SiN2 (Pa-3), +2.4% uniaxial strain along [001] / PBEsol / volume: 7.4 Å³/atom
ZrMoSi (Fmmm) / BLYP / density of electronic states g(E) within roughly 0.4 eV on either side of the Fermi level: 0.607 states/eV per atom
Ag3Sn2Si3P6 (I-43m) / r2SCAN / volume: 20.1 Å³/atom [expt.: volume = 19.60 Å³/atom (diffraction)]
TeSe (P1) / r2SCAN / temperature derivative of the valence band maximum energy at 300 K without thermal expansion: 0.05 meV/K / fixed-lattice zero-point renormalisation of the valence band edge: 10 meV / fixed-lattice ΔE_VBM(300 K): 20 meV
BaCaMgBi2 (Cmc21) / r²SCAN shifted to the HSE06 gap with spin–orbit coupling / refractive index for 589 nm light polarised parallel to the a-axis: 4.01 / index of refraction along b at a wavelength of 589 nm: 3.76 / index of refraction for c-polarized light (589 nm): 4.13
C18H12AuS12 (P-1) / r²SCAN+rVV10 / volume-specific absorption cross-section σ_abs/V of a small sphere in H₂O (400–700 nm): 3.0 μm²/μm³ / volume-specific absorption cross-section σ_abs/V of a small sphere in H₂O (700–1350 nm): 3.2 μm²/μm³
RbKAl2Sn2 (P4mm) / r2SCAN / N(E_F) including spin-orbit coupling: 0.15 per eV per atom
LiSrLa3ZnSb2O12 (P1) / r2SCAN / computed energy gap: 4.08 eV
Y6OsTe2 (P-62m) / r²SCAN+rVV10 / volume: 26.8 Å³/atom
VFeGaC (P-3m1) / r2SCAN / per-atom electron population of the occupied V(3d) states: 3.9 / barycentre of the filled part of the V 3d band referenced to the Fermi energy: -2.74 eV / per-atom electron population of the occupied Fe(3d) states: 6.6 / barycentre of the filled part of the Fe 3d band referenced to the Fermi energy: -2.98 eV / per-atom electron population of the occupied Ga(4s) states: 1.2 / barycentre of the filled part of the Ga 4s band referenced to the Fermi energy: -6.90 eV
Sc6AsP2Se3 (C2/m) / r2SCAN / spectral reflectance R(λ) at 450 nm: 32 % / spectral reflectance R(λ) at 550 nm: 28 % / spectral reflectance R(λ) at 633 nm: 25 % / spectral reflectance R(λ) at 650 nm: 25 %
Mg5Pd (P-62m) / r2SCAN / volume: 19.3 Å³/atom